Within DFT (r2SCAN), trigonal Re₁₄RuOs [P3m1] is found to have a bulk modulus K of 382 GPa.
Within DFT (r2SCAN), beta-NbPt₃ is found to have a bulk modulus K of 272 GPa.
Within DFT-LDA, half-Heusler TiCoAs [F-43m] is found to have a bulk modulus K of 195 GPa.
Within DFT (r2SCAN), tetragonal URhIn₅ [P4/mmm] is found to have a bulk modulus K of 83 GPa.
Within DFT (PBEsol), tetragonal ZrNbGe₂Sb₂ [P4mm] is found to have a bulk modulus K of 122 GPa.
Within DFT (r2SCAN), MnNi2 [I41/amd] is found to have a bulk modulus K of 174 GPa.
monazite-type YPO₄ was studied in DFT (r2SCAN), where its bulk modulus K equals 136 GPa. When YPO4 (zircon, I41/amd) is measured, the bulk modulus is 132 GPa (ultrasound).
Within r2SCAN+rVV10, rhombohedral C₁₂H₂₅Cl₃CuN₄ [R3] is found to have a bulk modulus K of 21 GPa.
orthorhombic Cu₂NiTeO₆ [I2₁2₁2₁] was studied in r2SCAN+U, where its bulk modulus K equals 167 GPa.
monoclinic Sr₂Pt₂Sn [C2/c] was studied in DFT (r2SCAN), where its bulk modulus K equals 71 GPa.
Within DFT (r2SCAN), monoclinic Mg₁₃Al₂O₁₆ [C2/m] is found to have a bulk modulus K of 167 GPa.
rhombohedral CoPdO₃ [R3c] was studied in PET-OMAD-S (machine-learned potential), where its bulk modulus K equals 232 GPa.
orthorhombic IrAgPtNiAl₄ [Pmmm] was studied in DFT (PBEsol), where its bulk modulus K equals 174 GPa.
Within r2SCAN+rVV10, orthorhombic Ag₂SnTeS₂ [Cmc2₁] is found to have a bulk modulus K of 51 GPa.
monoclinic PbZn₃TeSe₂S [Pm] was studied in MACE-MPA-0 (machine-learned potential), where its bulk modulus K equals 40 GPa.
monoclinic Ba₃Ge₂S₇ [P2₁/c] was studied in r2SCAN+rVV10, where its bulk modulus K equals 38 GPa.
cubic Ni₂TiO₄ [Fd-3m] was studied in r2SCAN+U, where its bulk modulus K equals 196 GPa.
hexagonal CaHOBr [P6₃mc] was studied in DFT (PBEsol), where its bulk modulus K equals 44 GPa.
rhombohedral AgF₂H [R-3m] was studied in SevenNet-0 (machine-learned potential), where its bulk modulus K equals 36 GPa.
Within r2SCAN+rVV10, orthorhombic La₂CuScTe₅ [Cmc2₁] is found to have a bulk modulus K of 57 GPa.
Within DFT (r2SCAN), monoclinic Zr₅NbC₅ [C2/m] is found to have a bulk modulus K of 213 GPa.
Within DFT (r2SCAN), tetragonal ZnGa₃ [P4/mmm] is found to have a bulk modulus K of 63 GPa.
rhombohedral HfZrN₂ [R-3m] was studied in DFT (r2SCAN), where its bulk modulus K equals 270 GPa.
hexagonal Zr₅Bi₃S [P6₃/mcm] was studied in DFT (r2SCAN), where its bulk modulus K equals 110 GPa.